Compound & Space group & System & Theory & Remark & Result & expt. \\
\hline
TlHfPS5 & No. 2 & - & r2SCAN+rVV10 & - & average partial charge on thallium by Bader partitioning 0.69 e; average partial charge on hafnium by Bader partitioning 2.21 e; average partial charge on phosphorus by Bader partitioning 1.64 e; average partial charge on sulfur by Bader partitioning -0.91 e & - \\
InVO4 & Cmcm & - & PET-OMAD-S (machine-learned potential) & - & volume 13.6 A^3/atom & volume = 13.53 Å³/atom (diffraction) \\
CoCu2 & No. 189 & in the unit cell of CoAl2 & HISS & - & calculated E_gap 0.00 eV & - \\
La4As2TeSe & No. 10 & - & r2SCAN+rVV10 & - & reflectance at 450 nm 27 %; reflectance at 550 nm 27 %; reflectance at 633 nm 19 %; reflectance at 650 nm 18 % & - \\
MgCo2Mn2O8 & No. 44 & - & HSE & - & ε_∞ 5.31; optical refractive index 2.30; birefringence Δn 0.172; sub-gap reflectivity R 0.156; electronic polarizability 18.6 Å³ per formula unit & - \\
KLa4Te5 & No. 71 & - & r2SCAN+rVV10 & - & colour parameter L* 46; a* 6; CIE b* -10; chroma (C*_ab) 12 & - \\
CoAu & P4/nmm & - & PET-OMat-S (machine-learned potential) & - & E_f 0.12 eV per atom & - \\
moissanite-6H (SiC) & - & pair of C_Si and Si_C antisite defects, charge: 0 & r²SCAN & - & energy cost of swapping two nearby atoms 6.03 eV & - \\
ZrO2 & No. 61 & - & r²SCAN & - & magnetic moment 0.00 μB/atom & - \\
NbPd14Zn & P4/mmm & - & r²SCAN & - & hyperbolic bandwidth 0.00 eV; mean interband ε″ (800–2500 nm) 58 & - \\
C7H6N4S3 & No. 4 & - & HSE & - & calculated smallest direct gap 1.79 eV; calculated band gap in the presence of spin-orbit coupling 1.79 eV & - \\
SrLa2YCo & No. 123 & - & r²SCAN & - & average Bader volume of Sr 28.0 Å^3; average Bader volume of La 36.6 Å^3; average Bader volume of Y 36.7 Å^3; average Bader volume of Co 33.2 Å^3 & - \\
RbTl2Rh3F12 & No. 166 & - & r²SCAN & - & hull distance 6 meV per atom; energy of cohesion 3.78 eV per atom; mass density 5.86 g/cm^3; SOC-corrected formation energy -1.998 eV per atom & - \\
AgMgGaSe3 & Cc & - & r2SCAN+rVV10 & - & E_f -0.80 eV per atom & - \\
WMo2Te2S4 & No. 156 & - & r2SCAN+rVV10 & - & density of states at the Fermi level 0.065 per eV per atom & - \\
Be4CdSnS6 & No. 10 & - & optB86b-vdW & - & DOS near E_F (about ±0.4 eV) 0.050 states/eV per atom & - \\
monoclinic HfO2 & P21/c & S on O's site next to Zr on Hf's site & HSE & - & metastable (+/2+) double donor level above the valence band 2.53 eV; metastable (+/2+) double donor level below the conduction band 3.16 eV; metastable (0/+) donor level above the valence band 1.53 eV; metastable (0/+) donor level below the conduction band 4.16 eV & - \\
C20H12Cd3N14S6 & No. 2 & - & r2SCAN+rVV10 & - & average partial charge on cadmium by Bader partitioning 1.27 e; average partial charge on carbon by Bader partitioning 0.54 e; average partial charge on nitrogen by Bader partitioning -1.22 e; average partial charge on hydrogen by Bader partitioning 0.13 e; average partial charge on sulfur by Bader partitioning 0.17 e & - \\
Ti12Al3Sb & No. 47 & - & r²SCAN & - & EFG tensor eigenvalue V_zz for Sb 1.96 ×10²¹ V/m²; asymmetry parameter of the electric field gradient at Sb 0.04; magnitude of the Sb quadrupole coupling constant 25.7 MHz; highest zero-field quadrupole resonance frequency of the Sb nuclei 7.70 MHz & - \\
Ti4GaC3 MAX phase & - & - & r2SCAN with the coupling to phonons & - & Sommerfeld constant from r2SCAN with any spin-orbit coupling correction included 4.79 mJ/(mol K²) & - \\
AlAsO4 & No. 65 & - & LAK & - & E_f -2.23 eV per atom & AlAsO4 (P3121): formation enthalpy = -1431.1 kJ/mol (298.15 K) \\
Bi2TeO6 & No. 14 & at 600 kelvin & r²SCAN & - & lattice thermal conductivity κ_L of an individual 100 nm crystallite along the a axis 2.1 W m-1 K-1; lattice thermal conductivity along the b axis within a single 100 nm grain 0.88 W m-1 K-1; κ_L along c in a single 100 nm grain 1.2 W m-1 K-1 & - \\
Si2H6O2S & No. 63 & - & LAK & doubtful: it includes the strain energy of another functional's geometry & E_f -0.31 eV per atom & - \\
In5As2P2Sb & No. 1 & P1 configuration, 56% heteroatomic pairs & r²SCAN & - & E_f -0.33 eV per atom & - \\
Y2Ni3Si & No. 166 & - & r²SCAN & metallic, and in good metals electrons carry most of the heat & bulk-to-shear modulus ratio 2.12; longitudinal sound velocity 5.50 km/s; shear-wave speed c_s 2.96 km/s; average speed of sound 3.31 km/s; Debye temperature (Θ_D) 395 K; lower limit of lattice thermal conductivity 1.0 W m-1 K-1 & - \\
V6MnFe & No. 200 & - & r²SCAN & - & 3d-projected local density of states at the Fermi level per eV per vanadium atom 0.69; 3d-projected local density of states at the Fermi level per eV per manganese atom 0.85; 3d-projected local density of states at the Fermi level per eV per iron atom 0.68 & - \\
Fr2SrF4 & No. 139 & - & r2SCAN + SOC & - & hole-band spin splitting 0.00 meV; valence-band spin-splitting strength α_v 0.00 eV Å; spin splitting Δ_CB 0.00 meV; conduction band spin splitting parameter α_c 0.00 eV Å & - \\
Rb3HgNi2F9 & No. 164 & - & r2SCAN+U & - & average partial charge on rubidium by Bader partitioning 0.91 e; average partial charge on mercury by Bader partitioning 1.32 e; average partial charge on nickel by Bader partitioning 1.49 e; average partial charge on fluorine by Bader partitioning -0.78 e & - \\
SrScH5 & No. 15 & - & r²SCAN & - & hole effective mass m_h* at 8° from [100] 0.76 mₑ; hole effective mass along b 1.0 mₑ; effective mass of holes at 8° to the ab-plane normal 1.2 mₑ & - \\
Zn5Se4S & R3m & - & time-dependent r2SCAN & - & TDDFT principal electron energy-loss peak position 16.6 eV & - \\
MgLa2InN & P4/mmm & - & GGA-PBEsol & - & resistivity ρ at 300 K 47.1 μΩ·cm & - \\
GdMoN3 & C2/c & - & r²SCAN & - & conduction-band density-of-states effective mass 2.3 mₑ; effective conduction band density of states (300 K) 8.5e+19 cm⁻³; energy separation to the next conduction band of the same spin 0.05 eV; energy of the opposite-spin conduction band minimum above the CBM 0.05 eV; hole effective mass m_p* 1.1 mₑ; DOS effective mass m*_DOS (holes) 0.79 mₑ & - \\